Calculated properties

[r²SCAN] KAlS2 (I-4m2): volume per atom = 22.6 Å^3/atom
[MACE-MPA-0 (machine-learned potential)] intermetallic Ta4FeZn (P4/mmm): volume per atom = 16.3 Å^3/atom
[r²SCAN+rVV10] sodium platinum hydride (Na4Pt5H2) (P4/mnc): volume per atom = 15.6 Å^3/atom
[LAK] tetragonal Na3SbS4 (P-421c): volume per atom = 23.6 Å^3/atom; vs measured: volume 23.39 Å³/atom (diffraction)
[r²SCAN] intermetallic FeCuZn (I4mm): volume per atom = 12.3 Å^3/atom
[HSEsol] ordered MgSe0.5S0.5 (R-3m): volume per atom = 18.6 Å^3/atom
[HSE] cadmium tin oxide (CdSn2O5) (Cmcm): volume per atom = 14.0 Å^3/atom
[r²SCAN+rVV10] sodium bromide (NaBr11) (P-1): volume per atom = 31.6 Å^3/atom
[r²SCAN+U] V5O6(BO3) (Cmc21): volume per atom = 13.0 Å^3/atom
[HSE] niobium arsenide (NbAs2) (C2/m): volume per atom = 17.7 Å^3/atom; vs measured: volume 18.01 Å³/atom (295 K, diffraction)
[r²SCAN+U] magnesium uranium molybdenum oxide (Mg2UMoO6) (R3): volume per atom = 12.0 Å^3/atom
[r²SCAN+D3(BJ)] aluminum gallium selenide (Al2GaSe3) (C2/m): volume per atom = 25.0 Å^3/atom
[r²SCAN] Mo (Im-3m), +0.8% biaxial strain in the (111) plane: volume per atom = 15.8 Å^3/atom; vs measured: unstrained Mo (Im-3m): volume 15.57 Å³/atom (diffraction)
[r²SCAN+U] Mg30AlTiO32 (P4/mmm): volume per atom = 9.3 Å^3/atom
[r²SCAN] intermetallic LaIr2Ga2 (P4/nmm): volume per atom = 18.9 Å^3/atom
[r²SCAN] BaMnPF (P4/nmm): volume per atom = 21.4 Å^3/atom; vs measured: volume 20.75 Å³/atom (293 K, diffraction)